{"formula": "TiCr₅Ga₂ intermetallic", "sg": "P4̄m2", "case": "+1.5% uniaxial strain parallel to [100]", "xc": "GGA-PBEsol", "volume [Å³/atom]": 12.3}
{"formula": "C₁₂H₁₂N₂S₂", "sg": "P1̄", "case": "3 GPa", "xc": "PET-OMAD-S+D3(BJ) (machine-learned potential)", "volume [Å³/atom]": 8.4}
{"formula": "Cs1 O8 P3", "sg": "P1̄", "xc": "r²SCAN", "volume [Å³/atom]": 17.4}
{"formula": "Ge3Te4", "sg": "R-3m", "xc": "optB88-vdW", "volume [Å³/atom]": 28.3}
{"formula": "V5Cr3", "sg": "P4/mmm", "case": "+1% uniaxial strain along [110]", "xc": "r²SCAN", "volume [Å³/atom]": 12.4}
{"formula": "chalcopyrite MgSiAs₂", "xc": "GGA-PBEsol", "volume [Å³/atom]": 23.4}
{"formula": "Co1 O6 Pb2 Te1", "sg": "R3̄", "measured": "Co1 O6 Pb2 Te1 (Fm-3m): volume = 12.82 Å³/atom (diffraction)", "xc": "r2SCAN+U", "volume [Å³/atom]": 12.9}
{"formula": "molybdenum titanium silicide Mo₂TiSi₃", "sg": "Amm2", "case": "-1.5% uniaxial strain parallel to [010]", "xc": "HSE", "volume [Å³/atom]": 13.9}
{"formula": "Ir₂Pb₃ intermetallic", "sg": "P3̄m1", "xc": "r²SCAN", "volume [Å³/atom]": 22.4}
{"formula": "yttrium ruthenium germanide Y₂Ru₃Ge", "sg": "R3̄m", "xc": "r²SCAN", "volume [Å³/atom]": 17.8}
{"formula": "Br4 Cs2 F2 Th1", "sg": "C2/m", "xc": "r2SCAN+rVV10", "volume [Å³/atom]": 33.3}
{"formula": "ordered Cd₀.₅Zn₀.₅Se₀.₇₅Te₀.₂₅", "sg": "C2", "xc": "r²SCAN", "volume [Å³/atom]": 27.0}